Computed values

* Ga1 N4 Sc3 (C2/m): PBEsol wavenumber of the lowest-lying optical phonon at the Brillouin zone centre (negative if imaginary) 110.5 cm^-1, mean κ_lat (T = 300 K) 6.955 W/mK, isotopically pure lattice thermal conductivity κ_pure at 300 K, averaged over x, y and z 6.967 W/mK
* Au(111) in contact with rutile-type RuO2(100): r2SCAN+rVV10 separation work 0.95 J/m², effective work of adhesion min(W_sep, 2γ_metal) 0.95 J/m², equilibrium wetting angle θeq 103 deg, interface distance d_int 2.00 angstrom
* cubic perovskite CsHgF3: r2SCAN vibrational contribution to the free energy at 50 K 24 meV/atom, vibrational contribution to the free energy at 100 K 17 meV/atom, vibrational contribution to the free energy at 200 K -10 meV/atom, vibrational contribution to the free energy at 298 K -48 meV/atom, vibrational contribution to the free energy at 600 K -208 meV/atom, vibrational contribution to the free energy at 1000 K -481 meV/atom
* amorphous La40O60, Fe_La defect: HSE06 (remark: this method missed its lab check; a learned potential made the glass) standard deviation of the vertical +1 → 0 trap level above the valence band edge, taken over sites 0.21 eV, standard deviation of the vertical 0 → -1 trap level above the valence band edge, taken over sites 0.16 eV, standard deviation of the vertical -1 → 0 trap level above the valence band edge, taken over sites 0.39 eV, standard deviation of the vertical -2 → -1 trap level above the valence band edge, taken over sites 0.13 eV
* berthierite (FeSb2S4): r2SCAN bulk modulus 33 GPa [experimental value: bulk modulus = 37.2 GPa (single crystal, 295 K, single-crystal X-ray diffraction to 8 GPa)]
* Cr2 K3 Np1 S6 (C2/m): r2SCAN energy of cohesion 4.07 eV atom⁻¹, ρ 3.99 g/cm3
* V5Si3N (P63/mcm): r2SCAN V 3d projected DOS at the Fermi level (states/eV per V atom) 1.06, Si 3p projected DOS at the Fermi level (states/eV per Si atom) 0.049, N 2p projected DOS at the Fermi level (states/eV per N atom) 0.070
* AuI (Cmcm), (201) surface: r2SCAN+rVV10 (remark: perhaps lowered by a distortion) surface energy σ 0.1 J/m²
* A15 Nb3Al (Pm-3n), Li substituting for Al, 25% Li: PBEsol+DMFT largest persistent d-electron local moment in the paramagnet 0.195 μB, maximum instantaneous local moment of a d shell 1.753 μB
* Ir1 Nb1 Rh1 Zn1 (I-4m2): r2SCAN principal EFG component Vzz at the Zn site -0.11 ×10²¹ V/m², asymmetry parameter η of the Zn EFG tensor 0.00, unsigned quadrupole coupling constant (QCC) of Zn 0.328 MHz
* Co1 Mg1 O12 P4 (C2/c), 300 K: r2SCAN+U 50% thermal conductivity accumulation frequency at 100 nm grain size 73 cm^-1
* Cs3MnBr7 (P4/mbm): r2SCAN+U+rVV10 Curie point Tc 32 K, MFA critical temperature Tc 75 K, Weiss temperature 75 K, magnon energy bandwidth 26 meV